DFT-PBEsol run on chalcopyrite-type CuPN2, -1.6% isotropic strain within the (110) plane finished: atomic volume = 9.3 Å³/atom
B3LYP run on AlB2-type manganese diboride in #191 finished: atomic volume = 8.4 Å³/atom; vs experimental value: volume 7.93 Å³/atom (diffraction)
r2SCAN+U run on cobaltaustinite (CaCo(AsO4)(OH)) finished: atomic volume = 11.1 Å³/atom; vs experimental value: volume 11.07 Å³/atom (273 K, diffraction)
r2SCAN+rVV10 run on C4H9N4Sb in #2 finished: atomic volume = 10.2 Å³/atom; vs experimental value: volume 10.90 Å³/atom (213 K, diffraction)
DFT-r2SCAN run on Pd2BiTe in #57 finished: atomic volume = 22.2 Å³/atom
DFT-r2SCAN run on BaCaZnS3 in Cmcm finished: atomic volume = 24.6 Å³/atom
DFT-r2SCAN run on SrRhPdSn2 in #129 finished: atomic volume = 22.8 Å³/atom
DFT-r2SCAN run on PtAg3 in #221, at 8 GPa finished: atomic volume = 15.8 Å³/atom
r2SCAN+rVV10 run on Cs2LiHSe in #38 finished: atomic volume = 31.7 Å³/atom
DFT-r2SCAN run on BaY3Si4 in #59 finished: atomic volume = 25.9 Å³/atom
r2SCAN+rVV10 run on NbxTa1−xS2 (x = 0.75) in #194, configurationally random alloy finished: atomic volume = 19.5 Å³/atom
DFT-HSE06 run on Ni6CoMn8O23F in P1 finished: atomic volume = 9.4 Å³/atom
r2SCAN+U run on Ca2MnVO7 in #8 finished: atomic volume = 14.5 Å³/atom
DFT (LDA) run on Ga2Al5Sb7 in #160 finished: atomic volume = 28.5 Å³/atom
BEEF-vdW run on B2 VRu in #221 finished: atomic volume = 13.6 Å³/atom; vs experimental value: volume 13.50 Å³/atom (diffraction)
r2SCAN+U run on Pu2TeF4 in #166 finished: atomic volume = 17.2 Å³/atom